First-principles data

formula, space group, case, functional, remark, result, measured
MgF2, Pbcn, -, HSE, -, calculated lowest direct bandgap 9.66 eV, MgF2 (P42/mnm): band gap = 12.2 eV
BiInNi2Zr2, I-42d, -, HSE, -, "calculated lowest direct bandgap 0.50 eV; calculated band gap with SOC 0.48 eV; calculated direct gap Eg,dir with spin-orbit coupling included 0.48 eV", -
CdI2-type Se2Zr, -, on the r2SCAN+rVV10 structure, r²SCAN0, -, calculated lowest direct bandgap 2.68 eV, smallest direct gap = 1.61 eV
Li2AlO(BO3), P21/c, -, HSE, -, calculated lowest direct bandgap 6.90 eV; calculated band gap with SOC 6.85 eV, -
C24H12Br2F8N6O2, P-1, -, HSE, -, calculated lowest direct bandgap 2.99 eV; calculated band gap with SOC 2.99 eV, -
Li2AcNpF8, I-4, -, HSE, -, calculated lowest direct bandgap 4.08 eV, -
cubic GeO3Sr, -, -, HSE, -, calculated lowest direct bandgap 2.73 eV; calculated band gap with SOC 2.01 eV, "smallest direct gap = 3.5 eV (cubic perovskite), band gap = 2.7 eV (cubic perovskite)"
K3Mg2O6Sb, C2/m, -, HSE, -, "calculated lowest direct bandgap 5.22 eV; calculated band gap with SOC 5.02 eV; calculated direct gap Eg,dir with spin-orbit coupling included 5.21 eV", -
BCa2HN2, Pnma, -, HSE, -, calculated lowest direct bandgap 4.45 eV, -
K3O8RbRu2, P-3m1, -, r²SCAN, -, calculated lowest direct bandgap 1.31 eV, -
CuInSTe, Cc, -, HSE, -, calculated lowest direct bandgap 1.08 eV; calculated band gap with SOC 0.96 eV, -
In6S7, P2_1/m, -, HSE, -, calculated lowest direct bandgap 0.81 eV, band gap = 0.75 eV (intrinsic dark conductivity)
PtSe, P4_2/m, -, HSE, -, "calculated lowest direct bandgap 1.17 eV; calculated band gap with SOC 0.97 eV; calculated direct gap Eg,dir with spin-orbit coupling included 1.01 eV", -
needle-like SrHfSe3, Pnma, -, HSE, -, "calculated lowest direct bandgap 0.89 eV; calculated band gap with SOC 0.82 eV; calculated direct gap Eg,dir with spin-orbit coupling included 0.82 eV", -
FeTiSbO6, P-31c, -, HSE, -, calculated lowest direct bandgap 3.40 eV; calculated band gap with SOC 3.37 eV, -
rock-salt SSr, Fm-3m, -, LAK, -, calculated lowest direct bandgap 3.64 eV, "smallest direct gap = 4.83 eV (NaCl structure, 2 K, at X)"
Al2S3, C2/m, -, HSE, -, calculated lowest direct bandgap 2.81 eV; calculated band gap with SOC 2.49 eV, "Al2S3 (α, P61): band gap = 4.1 eV (300 K)"
AsPRh, P2_1/c, -, HSE, -, calculated lowest direct bandgap 0.68 eV; calculated band gap with SOC 0.54 eV, -
KNaO6OsRu, R-3, -, HSE, -, calculated lowest direct bandgap 1.35 eV, -
beta-AgO3V, Cm, -, HSE, -, calculated lowest direct bandgap 2.87 eV; calculated band gap with SOC 2.83 eV, -
BaCeMoN4, P2_1/m, -, HSE, -, calculated lowest direct bandgap 2.28 eV; calculated band gap with SOC 2.20 eV, -
C5H9N9, P21/m, -, HSE, -, calculated lowest direct bandgap 4.56 eV; calculated band gap with SOC 4.37 eV, -
F9Li2PdRb3, P-3m1, -, HSE, -, calculated lowest direct bandgap 3.92 eV; calculated band gap with SOC 3.82 eV, -
AmCr2La3O12V2, P2, -, HSE, -, calculated lowest direct bandgap 1.99 eV, -
AsF6Li, R-3, -, HSE, -, calculated lowest direct bandgap 8.46 eV, -
Co2FeMn3O24P6, P1, -, HSE, -, calculated lowest direct bandgap 2.17 eV, -
Ti3O3N2, Cm, -, HSE, -, calculated lowest direct bandgap 3.06 eV; calculated band gap with SOC 2.98 eV, -
ScTaS4, P2/m, -, HSE, -, "calculated lowest direct bandgap 0.84 eV; calculated band gap with SOC 0.69 eV; calculated direct gap Eg,dir with spin-orbit coupling included 0.80 eV", -
F6GaRh, R-3, -, HSE, -, calculated lowest direct bandgap 4.09 eV; calculated band gap with SOC 4.06 eV, -
C19H13N, P-1, -, HSE, -, calculated lowest direct bandgap 3.39 eV; calculated band gap with SOC 3.28 eV, -
CaFe2O4-type BaHo2O4, -, -, HSE, 4f levels left out, calculated lowest direct bandgap 4.77 eV, -
LaB3O6, P21/c, -, HSE, -, calculated lowest direct bandgap 6.93 eV; calculated band gap with SOC 6.89 eV, -